Computed values

CaMg₂Sb₂ (P-3m1, #164), under 1 GPa / DFT (PBEsol) / lowest optical phonon at the zone centre (negative if imaginary): 79.89 cm⁻¹ / mean lattice thermal conductivity at 300 K: 5.701 W/(m K) / lattice thermal conductivity across the c axis at 300 K: 5.642 W/(m K) / lattice thermal conductivity along the c axis at 300 K: 5.817 W/(m K) / mean lattice thermal conductivity at 300 K with a single isotope of each element: 5.770 W/(m K); vs experiment: CaMg2Sb2 (P-3m1) at ambient pressure: thermal conductivity = 4.55 W/(m K) (polycrystal, 295 K, laser flash)
LiPSe2 (Cc) / DFT (r2SCAN) / density: 3.71 g/cm³ / cohesive energy: 3.10 eV/atom
NiSc₂TiO₆ (R3, #146) / r2SCAN+U / formation energy: -3.2 eV per atom
Y₂Fe₂Ni₁₅ (R-3m, #166) / DFT (PBE) / formation energy: -0.2 eV per atom
rock-salt CdSe / PBE+D3 / volume: 23 Å³ per atom; vs experiment: CdSe (P63mc): volume = 28.05 Å³/atom (diffraction)
WMoIrPt (Pmm2) / DFT (r2SCAN) / density of states within about 0.2 eV of the Fermi level: 0.481 states/eV per atom / mean Fermi velocity: 5.621 10⁵ m/s / shear modulus (Hill average): 185.4 GPa / Young's modulus (Hill average): 468.1 GPa / Drude plasma energy (mean over directions): 5.510 eV / resistivity times mean free path, ρλ (mean over directions): 10.08 10⁻¹⁶ Ω m²
Nb₂In₇C (R-3m, #166) / DFT (r2SCAN) / formation energy: -0.2 eV per atom
MoO₃·H₂O (P2₁, #4), non-spin-polarized / r2SCAN+rVV10 / density: 3.59 g/cm³ / cohesive energy: 4.79 eV/atom; vs experiment: H2MoO4 (phase not stated): density = 3.112 g/cm³